Electron affinity
- germanium (Ge): 1.23 eV
- iridium (Ir): 1.56 eV
- oxygen (O): 1.46 eV
- iodine (I): 3.06 eV